Tl2CaMnCl6 in #148 by r²SCAN+U+rVV10 -> electron effective mass in the ab plane 0.92 m0, c-axis electron effective mass 0.55 m0
BaNi2Ga9 in P6/mmm by r2SCAN -> N(E_F) 0.34 per eV per atom
HfMo in Imma by r2SCAN -> free-carrier plasma frequency 5.04 eV, r.m.s. Fermi speed 4.69 ×10⁵ m/s, ρ_0 × λ 9.51 ×10⁻¹⁶ Ω m², ħω_p,min 4.07 eV, plasma frequency along the direction where it is highest 6.42 eV, product of bulk resistivity and mean free path (ρ_0λ) along the optimal axis 5.86 ×10⁻¹⁶ Ω m²
TlTaS3 in #62, point defect N_S, Wyckoff 4c, x = 0.48, y = 0.25, z = 0.1, in the chemical potential limit that most favors the defect by r²SCAN with HSE06 band edges (remark: further charges may be stable) -> energy of defect formation with the Fermi level at the gap centre 1.71 eV
MoNiIr in Imm2 by r2SCAN -> ⟨q_Bader⟩(Mo) 0.88 e, ⟨q_Bader⟩(Ni) -0.08 e, ⟨q_Bader⟩(Ir) -0.80 e
ErRhIn in #189 by r2SCAN -> Er 5d PDOS at E_F (states/eV/Er atom) 0.59, Rh 4d PDOS at E_F (states/eV/Rh atom) 0.41, In 5s PDOS at E_F (states/eV/In atom) 0.039, In 5p PDOS at E_F (states/eV/In atom) 0.53
ordered Ba0.5Sr0.5Te2 in #125 by r²SCAN + spin-orbit coupling (remark: The undoped crystal's own electrons and holes change the coefficient by 10 μV/K or more up to 10¹⁸ per cm³ at 600 K and up to 10¹⁹ at 900 K, and the second set's often at heavier doping and lower temperature too. Those values hang on the gap, and on giving electrons and holes the same relaxation time. r2SCAN usually makes a gap too narrow. HSE06 gives these bands a gap of 0.94 eV) -> S (undoped, 600 K) -23 μV/K, S (undoped, 900 K) -27 μV/K
V2AlC in #160 by RPA@r²SCAN -> formation energy from the elements -0.52 eV per atom [experiment: V2AlC (P63/mmc): formation enthalpy -188.3 kJ/mol (298 K, from measured equilibrium temperature)]
MgNiAl2 in Cmcm by r2SCAN -> elastic constant C11 139 GPa, elastic constant C12 59.0 GPa, elastic constant C13 83.0 GPa, elastic constant C22 154 GPa, elastic constant C23 58.9 GPa, elastic constant C33 155 GPa
Ba3CoTa2O9 in P-3m1 by PET-OMat-S (machine-learned potential) -> volume per atom 14.1 Å^3/atom
LaRu2As2 in #139 by r2SCAN -> N(E_F) 0.47 per eV per atom
YPt2Ga3 in #191 by r2SCAN -> hyperbolic bandwidth 0.00 eV, average interband dielectric loss factor ε″ over the 800–2500 nm band 29
non-crystalline O66.67Hf33.33, point defect Li_Hf by HSE06 (remark: this method missed its lab check; a learned potential made the glass) -> σ of the vertical level E − E_V over sites, q = -2 → -3 0.13 eV
Sr4Fe6O13 in #45 by r²SCAN+U -> elastic constant C11 238 GPa, elastic constant C12 110 GPa, elastic constant C13 70.4 GPa, elastic constant C22 142 GPa, elastic constant C23 87.3 GPa, elastic constant C33 246 GPa
orthorhombic LaTiO3 in #62 by r²SCAN+U -> elastic constant C11 191 GPa, elastic constant C12 134 GPa, elastic constant C13 140 GPa, elastic constant C22 240 GPa, elastic constant C23 136 GPa, elastic constant C33 285 GPa
tetragonal Ru2Ge3, point defect Ag_Ru (site 1 of 3), 12.5% Ag substitution by r²SCAN+rVV10 -> calculated electronic gap between occupied and empty levels 0.000 eV
CrCoRuSi in F-43m by r2SCAN -> normalized volume derivative of the magnetic moment, (V/M)(dM/dV) 0.77, bulk modulus under hydrostatic loading 248 GPa
LaMg2Ag2In2 in #166 by r2SCAN (remark: metallic, and in good metals electrons carry most of the heat) -> bulk/shear modulus ratio 2.30, longitudinal speed of sound 3.78 km s⁻¹, transverse sound velocity 1.98 km s⁻¹, average acoustic velocity 2.22 km s⁻¹, Debye temperature 230 K, minimum lattice thermal conductivity κ_min 0.53 W m-1 K-1
Nb2FeNiSn2 in #122 by r2SCAN -> Sn 5s electron count per atom (filled states) 1.3, occupied Sn 5s band centre relative to the VBM -7.94 eV, Sn 5p electron count per atom (filled states) 3.0, occupied Sn 5p band centre relative to the VBM -2.84 eV
La2MgPt3P4 in #115 by r2SCAN -> average interband dielectric loss factor ε″ over the 800–2500 nm band 26
Mg3SnSTeSe2 in Cm by WC -> volume per atom 23.2 Å^3/atom
Hf3GeO8 in #215, point defect Al_Hf by r²SCAN with HSE06 band edges -> N_unpaired (q = +1) 0.00, N_unpaired (q = 0) 1, N_unpaired (q = -1) 0.00
La2Fe2Si2B in #12 by r2SCAN -> bulk elastic modulus 74 GPa
In0.111Al0.889As in #216, randomly substituted solid solution by r²SCAN+rVV10 -> energy of mixing 4.1 meV per atom, interaction parameter Ω 0.082 eV per shared site, density 3.99 g/cm³, relative volume deviation from Vegard's law -0.2 %